r2SCAN meta-GGA predicts that ScCr6Ge6 (space group Amm2) has a linear thermal expansion coefficient αa at 300 K of 8.8 ppm/K, a linear thermal expansion coefficient αb at 300 K of 23.0 ppm/K and a c-axis CTE at 300 K of 22.0 ppm/K.
r2SCAN meta-GGA predicts that LaMgPd (space group P-62m, No. 189) has a linear thermal expansion coefficient αa at 300 K of 15.4 ppm/K, a linear thermal expansion coefficient αb at 300 K of 15.4 ppm/K and a c-axis CTE at 300 K of 14.1 ppm/K.
r2SCAN meta-GGA gives YPt2B (space group P6222) a linear thermal expansion coefficient αa at 300 K of 9.5 ppm/K, a linear thermal expansion coefficient αb at 300 K of 9.5 ppm/K and a c-axis CTE at 300 K of 3.6 ppm/K.
r2SCAN meta-GGA gives Li4TaNb3O12 (space group R3, No. 146) a linear thermal expansion coefficient αa at 300 K of 16.0 ppm/K, a linear thermal expansion coefficient αb at 300 K of 16.0 ppm/K and a c-axis CTE at 300 K of 4.6 ppm/K.
In experiments on PdTe2 (P-3m1), the linear thermal expansion coefficient is 30 10⁻⁶/K (Cd(OH)2 (C6) type, along c, 293 to 557 K, high-temperature X-ray diffraction). r2SCAN+rVV10 gives PdTe2 (space group P-3m1) a linear thermal expansion coefficient αa at 300 K of 9.9 ppm/K, a linear thermal expansion coefficient αb at 300 K of 9.9 ppm/K and a c-axis CTE at 300 K of 18.6 ppm/K.
r2SCAN meta-GGA predicts that LiNbO3-type ZnSnO3 (space group R3c) has a linear thermal expansion coefficient αa at 300 K of 6.6 ppm/K, a linear thermal expansion coefficient αb at 300 K of 6.6 ppm/K and a c-axis CTE at 300 K of 8.7 ppm/K.
r2SCAN meta-GGA gives MAX-phase Zr2InN a linear thermal expansion coefficient αa at 300 K of 9.6 ppm/K, a linear thermal expansion coefficient αb at 300 K of 9.6 ppm/K and a c-axis CTE at 300 K of 5.3 ppm/K.
In experiments on GeSb2Te4 (alloy, 21-layer polytype, R-3m), the linear thermal expansion coefficient is 16.7 10⁻⁶/K (295 K, synchrotron powder X-ray diffraction). r2SCAN+rVV10 predicts that hexagonal GeSb2Te4 has a linear thermal expansion coefficient αa at 300 K of 22.0 ppm/K, a linear thermal expansion coefficient αb at 300 K of 22.0 ppm/K and a c-axis CTE at 300 K of 17.0 ppm/K.
r2SCAN meta-GGA gives Mg2HfO4 (space group C2/m, No. 12) a linear thermal expansion coefficient αa at 300 K of 15.1 ppm/K, a linear thermal expansion coefficient αb at 300 K of 4.2 ppm/K and a c-axis CTE at 300 K of 3.6 ppm/K.